Task: estimate the r²SCAN, quasi-harmonic to first order, at constant pressure, with the electrons' part, if any result for scandium aluminate perovskite (ScAlO3) (space group Pnma).
Answer: heat capacity at constant pressure at 300 K by r2SCAN 88.5 J/(mol K)

Q: What does r²SCAN, quasi-harmonic to first order, at constant pressure, with the electrons' part, if any give for Zn2Ge3O8 (space group P4332)?
A: The heat capacity at constant pressure at 300 K by r2SCAN is 234 J/(mol K).

Q: What does r²SCAN, quasi-harmonic to first order, at constant pressure, with the electrons' part, if any give for 6H hexagonal perovskite Ba3Cr2MoO9?
A: The heat capacity at constant pressure at 300 K by r2SCAN is 302 J/(mol K).

Task: estimate the r²SCAN, quasi-harmonic to first order, at constant pressure, with the electrons' part, if any result for Co2GaZr2 (space group Immm).
Answer: heat capacity at constant pressure at 300 K by r2SCAN 122.0 J/(mol K)

Task: estimate the r²SCAN+rVV10, quasi-harmonic to first order, at constant pressure, with the electrons' part, if any result for Ba3In2O6 (space group I4/mmm).
Answer: heat capacity at constant pressure at 300 K by r2SCAN 243 J/(mol K)

Q: What does r²SCAN, quasi-harmonic to first order, at constant pressure, with the electrons' part, if any give for HfN4Zr4 (space group C2/m)?
A: The heat capacity at constant pressure at 300 K by r2SCAN is 186.3 J/(mol K).

In experiments on SnO2 (P42/mnm), the heat capacity is 52.59 J/(mol K) (298.15 K, evaluated compilation).
Task: estimate the r²SCAN, quasi-harmonic to first order, at constant pressure, with the electrons' part, if any result for alpha-PbO2-type tin dioxide (SnO2).
Answer: heat capacity at constant pressure at 300 K by r2SCAN 55.5 J/(mol K)

Task: estimate the r²SCAN, quasi-harmonic to first order, at constant pressure, with the electrons' part, if any result for CaPd3Se4 (space group Pm-3n).
Answer: heat capacity at constant pressure at 300 K by r2SCAN 192.8 J/(mol K)

Task: estimate the r²SCAN, quasi-harmonic to first order, at constant pressure, with the electrons' part, if any result for BaRbSb (space group P63/mmc).
Answer: heat capacity at constant pressure at 300 K by r2SCAN 76.5 J/(mol K)

Task: estimate the r²SCAN, quasi-harmonic to first order, at constant pressure, with the electrons' part, if any result for Hf2N3Sc (space group P-3m1).
Answer: heat capacity at constant pressure at 300 K by r2SCAN 119.4 J/(mol K)

Q: What does r²SCAN, quasi-harmonic to first order, at constant pressure, with the electrons' part, if any give for niobium gallium carbide MAX phase (Nb2GaC) (space group P63/mmc)?
A: The heat capacity at constant pressure at 300 K by r2SCAN is 84.8 J/(mol K).

Task: estimate the r²SCAN, quasi-harmonic to first order, at constant pressure, with the electrons' part, if any result for SrZn2O3 (space group Cmc21).
Answer: heat capacity at constant pressure at 300 K by r2SCAN 125.4 J/(mol K)

In the lab, Ga2S3 (monoclinic ordered metal-deficient zinc blende, Cc) shows a heat capacity of 112.6 J/(mol K) (powder, 298 K, Tian-Calvet and relaxation calorimetry).
Task: estimate the r²SCAN, quasi-harmonic to first order, at constant pressure, with the electrons' part, if any result for Ga2S3 (space group R-3c).
Answer: heat capacity at constant pressure at 300 K by r2SCAN 115.0 J/(mol K)

Q: What does r²SCAN, quasi-harmonic to first order, at constant pressure, with the electrons' part, if any give for B2Hf2N (space group R-3m)?
A: The heat capacity at constant pressure at 300 K by r2SCAN is 90.0 J/(mol K).

Q: What does r²SCAN+rVV10, quasi-harmonic to first order, at constant pressure, with the electrons' part, if any give for BiTe5Y5 (space group C2/m)?
A: The heat capacity at constant pressure at 300 K by r2SCAN is 273 J/(mol K).

Q: What does r²SCAN, quasi-harmonic to first order, at constant pressure, with the electrons' part, if any give for ZrPtSi (space group Pnma)?
A: The heat capacity at constant pressure at 300 K by r2SCAN is 69.3 J/(mol K).

Task: estimate the r²SCAN+rVV10, quasi-harmonic to first order, at constant pressure, with the electrons' part, if any result for AsCdInS (space group R3m).
Answer: heat capacity at constant pressure at 300 K by r2SCAN 94.0 J/(mol K)

Task: estimate the r²SCAN, quasi-harmonic to first order, at constant pressure, with the electrons' part, if any result for CeMgN6Zr3 (space group P21/m).
Answer: heat capacity at constant pressure at 300 K by r2SCAN 220 J/(mol K)

Task: estimate the r²SCAN, quasi-harmonic to first order, at constant pressure, with the electrons' part, if any result for D03 triiron aluminide (Fe3Al).
Answer: heat capacity at constant pressure at 300 K by r2SCAN 94.4 J/(mol K)

Experiment gives Ta2N (P63/mmc) a heat capacity of 67.8 J/(mol K) (300 K, bulk material).
Q: What does r²SCAN, quasi-harmonic to first order, at constant pressure, with the electrons' part, if any give for Ta2N (space group P-31m)?
A: The heat capacity at constant pressure at 300 K by r2SCAN is 62.4 J/(mol K).

Task: estimate the r²SCAN, quasi-harmonic to first order, at constant pressure, with the electrons' part, if any result for CGaMo2 MAX phase (space group P63/mmc).
Answer: heat capacity at constant pressure at 300 K by r2SCAN 86.8 J/(mol K)

Q: What does r²SCAN, quasi-harmonic to first order, at constant pressure, with the electrons' part, if any give for Al2GdIr (space group Cmcm)?
A: The heat capacity at constant pressure at 300 K by r2SCAN is 94.4 J/(mol K).

Experiment gives Al (Fm-3m) a heat capacity of 24.3 J/(mol K) (300 K).
Task: estimate the r²SCAN, quasi-harmonic to first order, at constant pressure, with the electrons' part, if any result for aluminum (Al).
Answer: heat capacity at constant pressure at 300 K by r2SCAN 23.4 J/(mol K)

As measured, MoC (phase not stated) has a heat capacity of 8.99 cal/(mol K) (298 K).
Task: estimate the r²SCAN, quasi-harmonic to first order, at constant pressure, with the electrons' part, if any result for molybdenum monocarbide (MoC) (space group I41md).
Answer: heat capacity at constant pressure at 300 K by r2SCAN 35.6 J/(mol K)